Simulation summary

Formula  Space group  System  Theory  Remark  Result  experiment
Ag3 Cl7 Ir1  #8  -  r2SCAN+rVV10  -  enthalpy of formation -0.65 eV per atom  -
Ge1 La4 S2 Sb1  #10  -  r2SCAN+rVV10  -  unscreened intraband plasma energy 3.13 eV; lowest principal unscreened plasma frequency 3.06 eV; lowest-energy plasmon 11.44 eV; solar absorptance of an opaque sample 66 %; visible light transmittance of a 10 nm film 50 %; bandwidth of hyperbolic dispersion 0.00 eV  -
CuAl2-type FeGe2  -  -  r²SCAN  -  atomic volume 14.3 A^3/atom  -
Os2 Ta1 Tm1  #123  -  r²SCAN  -  K0 211 GPa  -
Co1 Ga3 Y4  #25  -  r²SCAN  -  K0 68 GPa  -
hexagonal ZrO  -  -  r²SCAN  -  per-axis rms displacement of Zr atoms from equilibrium at 298 K 0.050 Å; per-axis rms displacement of O atoms from equilibrium at 298 K 0.064 Å  -
Cl6 Li1 Rb1 Te1  #149  -  DD-PBE0  -  calculated largest Eg near the Fermi energy 5.341 eV; calculated highest occupied to lowest unoccupied eigenvalue gap 5.341 eV  -
Al1 Cu1 Sr2  #160  -  r²SCAN  -  e-ph resistivity at 300 K (I ∥ ab) 38.59 uOhm cm; ρc (phonon-limited, 300 K) 61.75 uOhm cm; electron-phonon coupling strength λ 0.403; electron mean free path at 300 K 5.465 nm  -
K2PbO2  P-1  (010) surface, ending in Pb over K, from the bulk band edges  HSE  -  valence band maximum below the vacuum level 3.95 eV  -
Ti2CSn  C2/m  -  PBEsol+DMFT  -  largest persistent d-electron local moment in the paramagnet 0.089 μB; max. instantaneous d moment 1.574 μB; quasi-particle mass in units of the bare band mass 1.129  -
Au3 Ca2 Ga4 Ir1  #115  -  r²SCAN  -  ε2 at 0.5 eV excluding the intraband (Drude) term 54; ε2 at 0.75 eV excluding the intraband (Drude) term 53; ε2 at 1 eV excluding the intraband (Drude) term 48; ε2 at 1.25 eV excluding the intraband (Drude) term 36; ε2 at 1.5 eV excluding the intraband (Drude) term 26; ε2 at 2 eV excluding the intraband (Drude) term 16  -
Ni6 Sc5 Zr1  #65  -  r²SCAN  -  average partial charge on scandium by Bader partitioning 1.49 e; average partial charge on zirconium by Bader partitioning 1.39 e; average partial charge on nickel by Bader partitioning -1.48 e  -
amorphous Zn55Si19In17W9 oxide  -  -  r2SCAN+rVV10  a learned potential made the glass  mass density ρm 5.460 g/cm3; elastic modulus 80.176 GPa; ⟨CN_cation⟩ 4.607; average bond length d_avg 1.954 Å; energy of formation from the elements -2.034 eV per atom  -
Ga1 Zn2 Zr1  #194  on the lattice of ZrCu2Ga  r²SCAN  -  D(E) averaged from about 0.2 eV below to about 0.2 eV above EF 0.474 states/eV per atom  -
Te2 Zr1  #164  start: PBEsol  G0W0@PBEsol  -  electron lifetime at 2 eV (G0W0 on PBEsol) 4.7 fs; electron IMFP at 2 eV from PBEsol-based G0W0 1.7 nm; G0W0/PBEsol hot-hole lifetime at 2 eV 6.3 fs; hot-hole inelastic scattering length at 2 eV by G0W0 starting from PBEsol 2.29 nm; electron IMFP at 5 eV from PBEsol-based G0W0 1.5 nm  -
Au2 Hf1 In3 Ir1 Zr2  #38  -  r²SCAN  -  absorptive part ε2 of the interband dielectric function averaged from 800 to 2500 nm 30  -
NiCuSn2  P21/m  -  r²SCAN  -  ε2 at 3 eV excluding the intraband (Drude) term 16; ε2 at 5 eV excluding the intraband (Drude) term 7.6  -
O8 Pd6 Sc1  #225  -  r²SCAN  -  volume-specific absorption cross-section σ_abs/V of a small sphere in H₂O (400–700 nm) 8.9 μm²/μm³; volume-specific absorption cross-section σ_abs/V of a small sphere in H₂O (700–1350 nm) 1.1 μm²/μm³  -
C16 Zr2Ni  I4/mcm  -  r²SCAN  -  enthalpy of formation -0.30 eV per atom  formation enthalpy -93.61 kJ/mol (298 K, direct synthesis calorimetry)
La4Sb2AsSe  P2/m  -  r2SCAN+rVV10  -  average partial charge on lanthanum by Bader partitioning 1.61 e; average partial charge on antimony by Bader partitioning -1.63 e; average partial charge on arsenic by Bader partitioning -1.75 e; average partial charge on selenium by Bader partitioning -1.42 e  -
Ag8TiS6  Pna21  -  r²SCAN  -  nearest-neighbour Ti–S distance 2.27 Å; nearest-neighbour Ag–S distance 2.46 Å  -
C1 Ga1 Hf2  #194  -  r²SCAN  -  ωp (E ∥ a) 5.0 eV; ħω_p,c 2.1 eV  -
Hf1 Sb5 Y3  #193  -  r2SCAN+rVV10  -  calculated Eg (with SOC) 0.00 eV  -
ScPd5  P-62m  -  r²SCAN  -  real dielectric function ε1(633 nm) -6.5; imaginary permittivity ε″ at 633 nm 26  -
Al1 O6 Sr2 Ta1  #12  -  r²SCAN  doubtful  electron band mass 0.84 mₑ  -
Al7 Nb6  #166  -  r2SCAN+rVV10  -  D(E) averaged from about 0.4 eV below to about 0.4 eV above EF 0.565 states/eV per atom  -
Al3 Cu7  #12  (110)-oriented surface, 10.7 Å film  HSE  doubtful: it includes the strain energy of another functional's geometry  specific surface energy 1.61 J/m2  -
Fe4 Pd1 Pt5  #123  -  r²SCAN  -  resistivity × MFP, worst axis 50.9 ×10⁻¹⁶ Ω m²  -
Bi1 Sc6 Se3 Si2  #12  -  r²SCAN  metallic, and in good metals electrons carry most of the heat  Pugh's ratio B/G 1.57; P-wave velocity VP 5.35 km s⁻¹; transverse speed of sound 3.14 km s⁻¹; mean sound velocity vm 3.48 km s⁻¹; Debye temp. 371 K; lower limit of lattice thermal conductivity 0.83 W/(m K)  -
Lu2 O6 U1  #150  -  r²SCAN  -  enthalpy of formation -3.63 eV per atom  -
baddeleyite-type NbON  -  electrons as charge carriers  r2SCAN + SOC  -  thermoelectric power (TEP) at 600 K with doping of 1e+18 per cubic centimetre -706 μV/K; thermoelectric power (TEP) at 600 K with doping of 1e+19 per cubic centimetre -508 μV/K; thermoelectric power (TEP) at 600 K with doping of 1e+20 per cubic centimetre -321 μV/K; thermoelectric power (TEP) at 600 K with doping of 1e+21 per cubic centimetre -176 μV/K  -
Cl6 Rb1 Rh1 Tl1  #149  -  r2SCAN+rVV10 shifted to the HSE06 gap  -  ordinary refractive index at 589 nm 0.36; c-axis refractive index at 589 nm 1.97  -